{"formula": "Li2SiO3 (dilithium metasilicate)", "sg": "C2/m, no. 12", "measured": "Li2SiO3 (Cmc21): standard entropy 79.8 J/(mol K) (298.15 K, evaluated compilation)", "xc": "r2SCAN, harmonic", "first phonon band gap edge ratio from r2SCAN (upper/lower, 1 when there is no gap)": 1, "zero-point energy (ZPE) calculated with r2SCAN [meV/atom]": 91.7, "phonon entropy at 298 K calculated with r2SCAN [J/(mol K)]": 63.6}
{"formula": "Ag2HfTe3", "sg": "C2/m, no. 12", "xc": "r2SCAN, harmonic", "first phonon band gap edge ratio from r2SCAN (upper/lower, 1 when there is no gap)": 1.05, "zero-point energy (ZPE) calculated with r2SCAN [meV/atom]": 18.9, "phonon entropy at 298 K calculated with r2SCAN [J/(mol K)]": 276.0}
{"formula": "Hg2ZnSe3", "sg": "Cc, no. 9", "xc": "r2SCAN+rVV10, harmonic", "first phonon band gap edge ratio from r2SCAN (upper/lower, 1 when there is no gap)": 1.05, "zero-point energy (ZPE) calculated with r2SCAN [meV/atom]": 22.1, "phonon entropy at 298 K calculated with r2SCAN [J/(mol K)]": 277.8}
{"formula": "Ag3GeO4", "sg": "P-1", "case": "element: Ag", "xc": "r2SCAN, harmonic", "first phonon band gap edge ratio from r2SCAN (upper/lower, 1 when there is no gap)": 1.04, "zero-point energy (ZPE) calculated with r2SCAN [meV/atom]": 54.4, "phonon entropy at 298 K calculated with r2SCAN [J/(mol K)]": 232.0, "centroid of the Ag-projected phonon DOS calculated with r2SCAN [cm⁻¹]": 112, "mean force constant of Ag (r2SCAN) [N/m]": 142, "single-axis r.m.s. atomic displacement √⟨u²⟩ of Ag at T = 0 K (r2SCAN meta-GGA) [angstrom]": 0.0475}
{"formula": "Fe3Si2O8", "sg": "P21/c", "xc": "r2SCAN, harmonic", "first phonon band gap edge ratio from r2SCAN (upper/lower, 1 when there is no gap)": 1.33, "zero-point energy (ZPE) calculated with r2SCAN [meV/atom]": 80.1, "phonon entropy at 298 K calculated with r2SCAN [J/(mol K)]": 209}
{"formula": "HfTa3C4", "sg": "R-3m, no. 166", "xc": "r2SCAN, harmonic", "first phonon band gap edge ratio from r2SCAN (upper/lower, 1 when there is no gap)": 2.48, "zero-point energy (ZPE) calculated with r2SCAN [meV/atom]": 68.8, "phonon entropy at 298 K calculated with r2SCAN [J/(mol K)]": 167.2}
{"formula": "Na2ZnS2", "sg": "Ibam, no. 72", "xc": "r2SCAN, harmonic", "first phonon band gap edge ratio from r2SCAN (upper/lower, 1 when there is no gap)": 1, "zero-point energy (ZPE) calculated with r2SCAN [meV/atom]": 31.9, "phonon entropy at 298 K calculated with r2SCAN [J/(mol K)]": 168.0}
{"formula": "Sc9W11Ge4Si12", "sg": "Pm, no. 6", "case": "element: Ge", "xc": "r2SCAN, harmonic", "first phonon band gap edge ratio from r2SCAN (upper/lower, 1 when there is no gap)": 1.07, "zero-point energy (ZPE) calculated with r2SCAN [meV/atom]": 44.5, "phonon entropy at 298 K calculated with r2SCAN [J/(mol K)]": 925, "centroid of the Ge-projected phonon DOS calculated with r2SCAN [cm⁻¹]": 222, "mean force constant of Ge (r2SCAN) [N/m]": 229, "single-axis r.m.s. atomic displacement √⟨u²⟩ of Ge at T = 0 K (r2SCAN meta-GGA) [angstrom]": 0.0346}